First-principles data

At the r²SCAN+rVV10 level, the tetragonal FePd(101)/tetragonal GeO2(101) interface shows a shortest interatomic distance across the interface of 1.92 Å and an interface dipole potential step ΔV of -0.941 eV. At the r²SCAN+rVV10 level, Cs2CaCd2Se4 (C2/m) shows a mean Bader atomic volume of cesium of 38.0 Å3, a mean Bader atomic volume of calcium of 14.3 Å3, a mean Bader atomic volume of cadmium of 20.6 Å3 and a mean Bader atomic volume of selenium of 37.8 Å3. According to r2SCAN, PbV2O6 (Pnma) has a formation energy of -2.29 eV/atom. When it is measured, the formation enthalpy is -1842 kJ/mol (room-temperature solution calorimetry). According to r2SCAN, NiAl2S4 (P4122) has a calculated minimum vertical gap between the valence and conduction bands of 1.64 eV. At the r²SCAN+rVV10 level, Tl2PuGeSe4 (P2/m) shows an energy above the hull (EAH) of 72 meV atom⁻¹, a cohesive energy (E_coh) of 3.74 eV/atom, a density of 7.78 g/cm³ and a SOC-corrected formation energy of -0.798 eV/atom. At the r2SCAN level, SrMg2CrH8 (P-3m1) shows an ε2^inter(3 eV) of 1.3 and an ε2^inter(5 eV) of 3.2. At the r²SCAN+U level, K2AgFeF6 (R-3) shows a volume of 15.4 Å³/atom. At the r²SCAN+rVV10 level, Rb3K2InBr6 (C2/m) shows an electron DOS effective mass of 1.4 m_e, a NC (300 K) of 4.1e+19 cm⁻³, an energy difference between the first and second conduction bands of 0.45 eV, an effective mass of holes of 6.8 m_e, a mdh* of 9.2 m_e and a 300 K effective density of valence-band states NV of 7e+20 cm⁻³. At the HSE06 level, CsRbBi2 (P212121) shows a calculated band-gap energy of 0.76 eV. At the r²SCAN+rVV10 level, BaAu2SiSe3S (P1) (at a temperature of 300 K) shows a median vg (heat carriers, highest-κ direction) of 1.1 km s⁻¹ and a median τ of heat-carrying phonons along the κ_max direction of 8.5 ps. According to PET-OMAD-S (machine-learned potential), SrPdCuGe2 (I-4m2) (P = 16 GPa) has a lowest q = 0 optical phonon frequency ν_opt (minus sign if imaginary) of 82.33 cm^-1. According to r2SCAN, Mg2Zn2Al (P4/mbm) has a Fermi-level DOS projected onto Zn 3d orbitals (per eV per Zn atom) of 0.009 and a Fermi-level DOS projected onto Al 3p orbitals (per eV per Al atom) of 0.57. At the HSE06 + spin-orbit coupling level, electron carriers in AgIn5Se4S4 (P-42m) shows an absolute Seebeck coefficient S(T = 300 K) at doping level N = 1e+18 cm⁻³ of -275 μV K⁻¹, an absolute Seebeck coefficient S(T = 300 K) at doping level N = 1e+19 cm⁻³ of -108 μV K⁻¹ and an absolute Seebeck coefficient S(T = 300 K) at doping level N = 1e+20 cm⁻³ of -29 μV K⁻¹. According to r²SCAN with HSE06 band edges, a hydrogen interstitial defect (H_i) in Cu2ZnSnS4 (I-42m) (growth conditions most conducive to defect formation) (remark: further charges may be stable) has a formation energy with the Fermi level at midgap of 1.52 eV. At the r²SCAN+rVV10 level, NiFe2Te2 (Ibam) shows an absolute local spin moment on Fe including SOC of 3.00 Bohr magnetons. At the r2SCAN level, NbRuB (Pmma) shows an unscreened Drude plasma energy of 3.29 eV, a minimum unscreened ħω_p over polarizations of 1.97 eV, a solar-weighted absorptance of an optically thick sample of 43 %, a visible transmittance T_vis at a film thickness of 10 nm of 13 % and an interband ε2 averaged over 800–2500 nm of 28.